Simulation summary

r²SCAN run on Cu2ZnSnS4 (I-4), +1% uniaxial strain along [001] (remark: without LO-TO splitting) finished: top zone-centre optical mode = 344 1/cm; vs lab value: unstrained Cu2ZnSnS4 (I-4): highest zone-centre phonon = 352 cm⁻¹ (single crystal, polarised Raman scattering)
r2SCAN+rVV10 with HSE06 band edges run on orthorhombic Bi2TeO6(010) grown on tetragonal Ga2AsP(001) [zincblende (100)] finished: valence band lineup (Bi2TeO6 measured from Ga2AsP) = -1.21 eV, conduction band lineup (Bi2TeO6 measured from Ga2AsP) = -0.00116 eV
r²SCAN run on Hf0.3333O0.6667 glass, P_O center, site-averaged (remark: the same calculation in HSE06 failed its lab check; a learned potential made the glass) finished: ε(+1/0) − Ev = 3.21 eV, acceptor ionization energy (0/-1) = 2.20 eV, ε(+1/-1) − Ev = 2.71 eV
r²SCAN run on Sc3Co2RuSn3 (P-62m, No. 189) finished: N(EF) with SOC = 0.56 per eV per atom